Computed values

- Ta3VMo2 [P4/mmm]: r2SCAN reflectance (450 nm) 50 %, reflectance (550 nm) 50 %, reflectance (633 nm) 53 %, reflectance (650 nm) 54 %
- InAsTe3 [P21/m]: HSE06 + spin-orbit coupling undoped conductivity over relaxation time (300 K) 0.41 ×10¹⁸ per Ω m s, undoped conductivity over relaxation time (600 K) 2.6 ×10¹⁸ per Ω m s, undoped conductivity over relaxation time (900 K) 6.3 ×10¹⁸ per Ω m s
- NaInGa2Cl8 [P-3]: r²SCAN+rVV10 mean Bader charge (Na) 0.88 e, mean Bader charge (In) 0.85 e, mean Bader charge (Ga) 1.65 e, mean Bader charge (Cl) -0.63 e
- Rb2NaCrF6 [Fm-3m]: spin-polarised G0W0 from HSE06 (with r²SCAN+U's spin-orbit coupling added) splitting of the conduction edge between the spins by G0W0 from HSE06 with spin-orbit coupling 0.71 eV, band gap by G0W0 from HSE06 with spin-orbit coupling 8.57 eV, margin from the conduction edge up to the lowest empty d level by G0W0 from HSE06 with spin-orbit coupling 0.00 eV
- Sc2IrZn [P4/mmm]: r2SCAN unscreened plasma energy of free electrons 4.06 eV, least unscreened plasma energy over polarisations 3.77 eV, lowest plasmon 13.08 eV, plasmonic quality −ε1/ε2 at 633 nm 0.22, sunlight absorbed by an opaque piece 45 %, daylight through a 10 nm film 34 %
- wurtzite cadmium(II) telluride, -1% uniaxial strain along [0001]: HSE06 (remark: without LO-TO splitting) top optical phonon 144 cm⁻¹ [measured: unstrained CdTe (F-43m): highest zone-centre phonon 141 cm⁻¹ (Raman scattering)]
- La3Ag2Ga4 [C2/m]: r2SCAN elastic constant (C46) -4.8 GPa
- CaZn2 [P63/mmc]: r2SCAN states at the Fermi level per eV per atom of its element (Ca 3d) 0.54, states at the Fermi level per eV per atom of its element (Zn 3d) 0.007
- CaIrO3-type magnesium metasilicate: r2SCAN hole mass (along c) 1.9 m_e, hole mass (along a) 1.9 m_e, hole mass (along b) 12 m_e
- MnHfF6 [R-3]: HSE06 sizes of the largest moments within atomic spheres (Mn) 4.29 μB
- strontium gallate (SrGa2O4) [P21/c]: r2SCAN mean Bader charge (Sr) 1.66 e, mean Bader charge (Ga) 1.91 e, mean Bader charge (O) -1.37 e
- Ca15NiIr4O24 [P2]: r²SCAN+U mean Bader basin volume (Ca) 11.6 Å³, mean Bader basin volume (Ni) 10.6 Å³, mean Bader basin volume (Ir) 11.5 Å³, mean Bader basin volume (O) 13.4 Å³
- Ba2TiSTe2Se [Immm]: MS-PBEl energy of formation -1.6 eV per atom
- palladium in platinum at 600 K: r2SCAN free energy of segregation to grain boundaries -0.022 eV, segregation energy at the deepest site -0.053 eV, volume added per dissolved atom -0.528 Å³
- Tl2ZrO3 [Pnma]: r2SCAN volume 18 Å³ per atom
- ZrNb3Ga2C2 [P3m1]: r2SCAN states at the Fermi level 0.38 per eV per atom
- amorphous Zr-Y (39 at.% Y, balance Zr): r2SCAN (remark: a learned potential made the glass; some cells are partly ordered) Kubo-Greenwood resistivity at 300 K 193 μΩ cm
- PdB2O4 [I-42d], Ge replacing B, site 8d at 1.0 0.25 0.12: HSE06 (remark: further charges may be stable) transition level above valence band (+1/0) 2.20 eV, transition level below conduction band (+1/0) 0.73 eV
- Ca5Sb3O [I4/mcm]: r²SCAN+rVV10 (remark: elastically unstable) elastic constant (C11) 86.8 GPa, elastic constant (C12) 18.4 GPa, elastic constant (C13) 29.6 GPa, elastic constant (C33) 81.0 GPa, elastic constant (C44) 40.3 GPa, elastic constant (C66) -7.0 GPa
- zircon-type lutetium(III) phosphate: r2SCAN electrons per atom (filled shells, O 2p) 5.0, band centre from the valence band top (filled shells, O 2p) -2.71 eV
- TiTcBe4 [F-43m]: r2SCAN field gradient Vzz (Ti) 0.00 ×10²¹ V/m², field gradient Vzz (Tc) 0.00 ×10²¹ V/m², field gradient Vzz (Be) 0.27 ×10²¹ V/m², field gradient's asymmetry (Be) 0.00, quadrupole coupling size (Be) 0.341 MHz, highest NQR line (Be) 0.171 MHz
- LaGeS3 [P21/c]: r2SCAN highest polar longitudinal frequency 428 cm-1
- Fe5Zn [Cmmm]: r2SCAN shear modulus 62.8 GPa, Young's modulus 167 GPa, Poisson ratio 0.33, density 7.95 g/cm³, hydrostatic bulk modulus 160 GPa, universal anisotropy index 3.0
- CaNi4Ga2 [P42/mnm], (310)-oriented surface, no spin: r2SCAN work function 3.7 eV